First-principles data

r²SCAN + SOC gives orthorhombic C3H3Cu3I3N3 (Pnma) a r2SCAN gap with the coupling of 0.85 eV.
r²SCAN with HSE06 band edges predicts that a nitrogen-on-oxygen substitution (N_{O}) in tetragonal gallium(II) oxide (P41212) (at the allowed chemical potentials that minimize its formation energy) (remark: further charges may be stable) has a formation energy with Fermi level at valence band top (charge 0) of 2.38 eV and a formation energy with Fermi level at valence band top (charge -1) of 4.06 eV.
DFT-r2SCAN predicts that monoclinic SrMgIn11 (C2/m) has a quadrupole coupling size (Mg) of 3.34 MHz and a highest NQR line (Mg) of 0.974 MHz.
r²SCAN+rVV10 gives GeSbF5 (P1) a bulk modulus of 17 GPa.
DFT-r2SCAN gives Ag2MgSnS4 (I-4) a refractive indices for light polarised (across c) of 2.435 and a refractive indices for light polarised (along c) of 2.401.
DFT-r2SCAN gives orthorhombic gallium orthoniobate (Pnc2) an electrons per atom (filled shells, Ga 4s) of 0.5, a band centre from the valence band top (filled shells, Ga 4s) of -5.77 eV, an electrons per atom (filled shells, Ga 4p) of 0.7, a band centre from the valence band top (filled shells, Ga 4p) of -3.83 eV, an electrons per atom (filled shells, Nb 4d) of 2.5 and a band centre from the valence band top (filled shells, Nb 4d) of -3.83 eV.
DFT-r2SCAN gives CuPtGaO4 (Imma) (at 600 K) a frequency below which heat is carried (50%) of 53 cm-1 and a frequency below which heat is carried (90%) of 224 cm-1.
HSEsol predicts that a tetragonal CrCu8(001) slab (I4/mmm) (3.6 Å thick layer) (remark: doubtful) has a work function of 4.49 eV.
r²SCAN+U and HSE06 predicts that AgCr3O8 (C2/m) has an electronic permittivity of 4.78, an ionic permittivity of 3.68, a refractive index of 2.19, a birefringence of 0.220, a reflectance below the gap of 0.139 and an electronic polarisability of 21.3 Å³ per formula unit.
As measured, Li2PbGeS4 (I-42m) has a band gap of 2.41 eV. r²SCANh gives tetragonal Li2PbGeS4 (I-42m) (r²SCAN-relaxed geometry) a calculated band gap of 3.16 eV.
DFT-PBEsol gives rhombohedral KLuTe2 (R-3m) a mean electron effective mass of 0.42 m_e.
r²SCAN+rVV10 predicts that Pb5Te4Se (I4/mmm) has a band centre from the valence band top (filled shells, Te 5p) of -2.11 eV, an electrons per atom (filled shells, Se 4p) of 4.6 and a band centre from the valence band top (filled shells, Se 4p) of -2.33 eV.
r²SCAN + SOC predicts that hole carriers in orthorhombic PdPtS2 (Pmmm) (remark: The undoped crystal's own electrons and holes change the coefficient by 10 μV/K or more up to 10¹⁹ per cm³ at 300 K, up to 10²⁰ at 600 K and up to 10²⁰ at 900 K, and the second set's often at heavier doping and lower temperature too. Those values hang on the gap, and on giving electrons and holes the same relaxation time. r2SCAN usually makes a gap too narrow. HSE06 gives these bands a gap of 0.96 eV) has a Seebeck coefficient at 300 K (doping 1e+18 per cm³) of 204 μV/K, a Seebeck coefficient at 300 K (doping 1e+19 per cm³) of 324 μV/K, a Seebeck coefficient at 300 K (doping 1e+20 per cm³) of 190 μV/K and a Seebeck coefficient at 300 K (doping 1e+21 per cm³) of 95 μV/K.
r²SCAN+rVV10 gives a tetragonal Ba2O(100) slab (P4/nmm) (top layer half a plane of Ba2O, then Ba2O) a tensile surface stress averaged over directions of 0.6 N/m.
r²SCAN+rVV10 predicts that trigonal Pt2TeS6 (P-31m) has a calculated band gap with spin-orbit coupling of 0.00 eV.
DFT-r2SCAN gives a tetragonal BaCuSi(100) slab (P4/nmm) (4.2 Å thick layer) (remark: doubtful) a density of states within about 0.2 eV of the Fermi level of 0.533 states/eV per atom.